DFT results

Experimentally, MoP2 (Cmc21) has a band gap of 0 eV (orthorhombic Cmc21, metallic, no gap). Calculations on MoP2 (Cmc21) with optB88-vdW yield a computed Eg of 0.00 eV. Calculations on Mg5(BO3)3F (Pnma) with HSE yield a computed Eg of 7.27 eV. Calculations on ordered Hg0.4Zn0.6S (C2) with r²SCANh yield a computed Eg of 1.87 eV. Calculations on the (100) facet of AuSnSb2 (Cmmm) (slab thickness = 5.9 Å) with HSE yield a computed Eg of 0.00 eV. With HSE, we obtain for CsTlRuF6 (Imm2) a computed Eg of 2.53 eV. With LAK, we obtain for CoNiAl12 (P-1) a computed Eg of 0.00 eV. Experiment gives As2Se3 (amorphous) an optical gap of 1.8 eV (300 K, optical absorption). Calculations on As2Se3 (R-3m) with HSE06+D3 yield a computed Eg of 0.85 eV. With HSE, we obtain for Cs2NaPbF6 (Fm-3m) a computed Eg of 1.27 eV. Calculations on LiNd2RhO6 (P21/c) with HSE (remark: 4f levels left out) yield a computed Eg of 1.19 eV. With HSE, we obtain for (NH4)2Nd2(CO3)(C2O4)3·2H2O (P-1) (remark: 4f levels left out) a computed Eg of 5.07 eV. With r²SCAN+rVV10, we obtain for TlScSeS (R3m) a computed Eg of 0.73 eV. With HSE, we obtain for C20H20N4 (P-1) a computed Eg of 3.78 eV. With HSE, we obtain for Hf4Ru5Zn (P4/mmm) (pressurized to 10 GPa) a computed Eg of 0.00 eV. With HSE, we obtain for C10H13BiCl2O2 (P-1) a computed Eg of 4.37 eV. With r²SCAN+rVV10, we obtain for HfTe4Cl6 (P-1) a computed Eg of 1.08 eV. With GGA-PBEsol, we obtain for AgCuIn2 (I4/mmm) a computed Eg of 0.00 eV. Calculations on Be4Pd2Se5S (P-4m2) with HSE yield a computed Eg of 1.38 eV. With r²SCANh, we obtain for MgFe2O4 (Imma) (on the r2SCAN+U structure) a computed Eg of 2.17 eV. Calculations on Ca4BiTe2I (I4/mmm) with HSE yield a computed Eg of 1.67 eV. Calculations on AgAl2Te3Br (Cm) with r²SCAN+rVV10 yield a computed Eg of 1.68 eV. Calculations on Cd3Zn3Se5Te (Cm) with GGA-PBEsol yield a computed Eg of 0.65 eV. With HSE, we obtain for ordered Zn0.5Hg0.5Te (P3m1) a computed Eg of 0.71 eV. Calculations on Fe9Co2Pt (P4/mmm) with HSE yield a computed Eg of 0.00 eV. Calculations on Mg2Cd2HgTe5 (Imm2) (under biaxial strain of -1.6% in the (100) plane) with r²SCAN yield a computed Eg of 1.42 eV.